First-principles data

Calculations on AuCu3-type LaPd3 with LDA yield a near-Fermi-level density of states (DOS, window half-width ≈ 0.4 eV) of 0.307 states/eV per atom. Experimentally, BaS (Fm-3m) has a bulk modulus of 55.1 GPa (high-pressure X-ray diffraction). With r2SCAN, we obtain for rock-salt BaS a compression modulus of 44 GPa. With HSE06, we obtain for CaBeBr4 in Cmcm, #63 a calculated E_g of 5.05 eV. With PBE, we obtain for PdCo2Si6 in P-3m1 (-4.5% biaxial strain in the (10-10) plane, other dimensions held) a near-Fermi-level density of states (DOS, window half-width ≈ 0.2 eV) of 0.244 states/eV per atom.